Calculated properties

Task: estimate the PBE result for zinc-blende CdTe (F-43m) (-1.5% biaxial strain in the (001) plane).
Answer: volume 35.9 Å³/atom
Experiment gives unstrained CdTe (F-43m) a volume of 34.01 Å³/atom (diffraction).

Q: What does HSE06+D3 give for PdGeS₃ (No. 51)?
A: The volume is 20.4 Å³/atom.

Q: What does PBE give for Ba₂OTe₂ (No. 71)?
A: The volume is 33.7 Å³/atom.

Task: estimate the r2SCAN result for La₈Ni₂Sb₅ (No. 82).
Answer: volume 30.8 Å³/atom

Task: estimate the r2SCAN result for TiNbAl2 (I-4m2).
Answer: volume 16.5 Å³/atom

Task: estimate the PBEsol result for Ga3BP4 (P-43m).
Answer: volume 17.7 Å³/atom

Task: estimate the r²SCAN+rVV10 result for Zr2PCl2 (R-3m).
Answer: volume 20.7 Å³/atom

Task: estimate the HSE06 result for Ba2GeH4 (Fmm2).
Answer: volume 19.2 Å³/atom

Q: What does r²SCAN+U give for CrTiO₄ (No. 31)?
A: The volume is 10.0 Å³/atom.

Task: estimate the r2SCAN result for ε-HfH₂.
Answer: volume 8.6 Å³/atom
When it is measured, the volume is 8.77 Å³/atom (diffraction).

Task: estimate the PBE result for C54-TiSi₂ (under 6 GPa pressure).
Answer: volume 13.6 Å³/atom
Experimentally, TiSi2 (Fddd) at ambient pressure has a volume of 14.14 Å³/atom (diffraction).

Task: estimate the r2SCAN result for CsAlS₂ (No. 215).
Answer: volume 37.4 Å³/atom

Q: What does PBE give for KPbAlO4 (I-4)?
A: The volume is 19.2 Å³/atom.

Q: What does MACE-MPA-0 (machine-learned potential) give for RuRh₃ (No. 221)?
A: The volume is 14.1 Å³/atom.

Task: estimate the r²SCAN+rVV10 result for Rb2ZnTe4 (Cmcm).
Answer: volume 35.8 Å³/atom

Task: estimate the r2SCAN result for AuVS₂ (No. 160).
Answer: volume 18.3 Å³/atom
In experiments on AuVS2 (P63/mmc), the volume is 16.49 Å³/atom (diffraction).

Task: estimate the PBE result for TiNbBO (Cmcm).
Answer: volume 10.7 Å³/atom

Task: estimate the rev-vdW-DF2 result for MgTiN₂ (No. 166).
Answer: volume 9.8 Å³/atom

Task: estimate the PBEsol result for Rb₄KNaAu₂O₂ (No. 123) (m/n superlattice, m = 2, n = 2).
Answer: volume 29.6 Å³/atom

Task: estimate the r2SCAN result for Sr₂ScNbO₆ (No. 87).
Answer: volume 13.1 Å³/atom

Task: estimate the PBE result for Zn2SiS4 (Pmn21).
Answer: volume 21.3 Å³/atom

Q: What does r2SCAN give for Rb₂PdC₂ (No. 164)?
A: The volume is 26.5 Å³/atom.
In the lab, it shows a volume of 26.30 Å³/atom (diffraction).

Task: estimate the PBEsol result for zinc blende ZnSe.
Answer: volume 22.3 Å³/atom
When ZnSe (F-43m) is measured, the volume is 22.76 Å³/atom (diffraction).

Task: estimate the r2SCAN result for NbNi₅Ga₄ (No. 194).
Answer: volume 12.5 Å³/atom